Formula	Space group	Case	Theory	Remark	Result	experiment
HfZr4C4	I4/m	-	r²SCAN	-	interband ε2 (3 eV) 10; interband ε2 (5 eV) 8.4	-
AlAsGa<sub>2</sub>Se<sub>3</sub>	Cm	-	r2SCAN and r2SCAN+rVV10	signs depend on the cell's orientation	electrons' part of the Pockels coefficient (r42) 2.32 pm/V; electrons' part of the Pockels coefficient (r23) 2.26 pm/V; electrons' part of the Pockels coefficient (r31) 1.82 pm/V; electrons' part of the Pockels coefficient (r53) 1.85 pm/V; electrons' part of the Pockels coefficient (r11) -2.05 pm/V; electrons' part of the Pockels coefficient (r33) -1.17 pm/V	-
YScIn6	P4/mmm	-	r²SCAN	-	plasma energy 6.1 eV; root mean square Fermi speed 0.81 ×10⁶ m/s; states of both spins at Fermi level 0.51 per eV per atom; electron phonon coupling lambda 0.50; transport electron phonon coupling 0.51; phonon energy below which half of the transport coupling lies 12 meV	-
CrO<sub>8</sub>Re<sub>2</sub>	C2/m	-	r2SCAN+U+rVV10	-	theoretical least direct gap 0.51 eV; theoretical band gap with spin-orbit coupling 0.41 eV	-
Mg23SnMo8N32	Cm	-	r2SCANh	-	theoretical band gap with spin-orbit coupling 2.02 eV; density 3.82 g/cm³; energy above competing phases 37 meV/atom	-
Zn2SiO4	R-3	-	r²SCAN	-	mean on site force constant (Zn) 191 N/m; mean on site force constant (Si) 719 N/m; mean on site force constant (O) 307 N/m	-
AlIn<sub>3</sub>P<sub>4</sub>	P-43m	point defect In<sub>Al</sub>, under the most favorable growth conditions for the defect	r2SCAN with HSE06 band edges	-	formation energy with Fermi level at valence band top (charge 0) -0.07 eV	-
BaS<sub>3</sub>Sn<sub>2</sub>	P2<sub>1</sub>/m	-	r2SCAN+rVV10	-	rms displacement at 298 K (Ba, a) 0.108 Å; rms displacement at 298 K (Ba, b) 0.106 Å; rms displacement at 298 K (Ba, c) 0.124 Å; rms displacement at 298 K (Sn, a) 0.111 Å; rms displacement at 298 K (Sn, b) 0.129 Å; rms displacement at 298 K (Sn, c) 0.119 Å	-
Ba2CoSi2O7	P-421m	at 300 K	r2SCAN+U	-	frequency below which heat is carried in 100 nm grains (50%) 50 cm-1; frequency below which heat is carried in 100 nm grains (90%) 218 cm-1	-
CaMg<sub>5</sub>Y<sub>4</sub>	P4/mmm	-	r²SCAN	-	bulk modulus 40 GPa	-
Ba<sub>2</sub>F<sub>11</sub>RbV<sub>2</sub>	I4/mmm	-	r2SCAN+U	-	formation energy -3.60 eV/atom	-
Au2Ga on AlGaAs2(001)	-	-	r2SCAN with HSE06 band edges	this method failed its lab check	electron barrier 1.09 eV; hole barrier 0.65 eV	-
La<sub>11</sub>O<sub>26</sub>V<sub>4</sub>	P-1	-	HSE06	-	effective density of valence states at 300 K 3.6e+20 per cm³	-
CaPPd<sub>2</sub>	Pnma	-	r²SCAN	-	states at the Fermi level 0.39 per eV per atom	-
HfIn<sub>4</sub>Mg<sub>2</sub>	Cmmm	-	r²SCAN	-	nearest neighbours (Hf–In) 3.02 Å; nearest neighbours (Mg–In) 3.02 Å	-
cubic aluminium phosphide	-	[110]–[001] shear strain: +3%	r2SCAN+D3(BJ)-ATM	-	lowest optical phonon at the zone centre (negative if imaginary) 440.3 cm⁻¹; mean electronic relative permittivity 7.328; long-wavelength refractive index (mean over directions) 2.707	unstrained AlP (zinc-blende, F-43m): electronic permittivity = 7.5, refractive index = 2.99 (at 500 nm)
MoS<sub>4</sub>W	P-6m2	point defect Mo<sub>W</sub>, under the most favorable growth conditions for the defect	r2SCAN+rVV10 with HSE06 band edges	-	formation energy with Fermi level at valence band top (charge 0) -0.06 eV	-
B<sub>2</sub>CoIr<sub>5</sub>Sc<sub>2</sub>	P4/mbm	-	r²SCAN	-	magnetisation 0.043 T; spin polarisation at Fermi level 1 %	saturation moment per atom = 0.12 μB (polycrystal, Faraday balance)
AgCo2F6	P-1	-	r2SCAN+U	-	rms displacement along one axis at 0 K (Ag) 0.039 Å; rms displacement along one axis at 0 K (Co) 0.044 Å; rms displacement along one axis at 0 K (F) 0.066 Å	-
Cu<sub>4</sub>Ni	I4/mmm	point defect Cu<sub>Ni</sub><sup>0</sup>, 25-atom supercell	GGA-PBEsol	-	density of states within about 0.4 eV of the Fermi level 0.537 states/eV per atom	-
C<sub>12</sub>H<sub>14</sub>Cl<sub>2</sub>N<sub>2</sub>	Pnnm	-	r2SCAN+rVV10	-	mean Bader basin volume (C) 10.3 Å³; mean Bader basin volume (H) 5.5 Å³; mean Bader basin volume (N) 10.5 Å³; mean Bader basin volume (Cl) 35.7 Å³	-
K3(O2)2Cl	Immm	-	r²SCAN	-	electron density of states mass 8.5 m_e; effective density of conduction states at 300 K 6.2e+20 per cm³; distance to the next conduction band of its spin 0.00 eV; distance to the conduction bottom of the other spin 3.35 eV; hole mass 7.3 m_e; hole density of states mass 4.7 m_e	-
AlN<sub>8</sub>Sc<sub>7</sub>	Cmmm	-	PET-OMat-S (machine-learned potential)	-	lowest optical phonon at the zone centre (negative if imaginary) 165.0 cm⁻¹; mean lattice thermal conductivity at 300 K 12.24 W/(m K); mean lattice thermal conductivity at 300 K with a single isotope of each element 12.24 W/(m K)	-
thallium(III) selenide	C2/c	(001) surface plane, Se-terminated, with Se and Tl beneath, from the bulk band edges	r2SCAN+rVV10	-	surface ionization energy 5.04 eV	-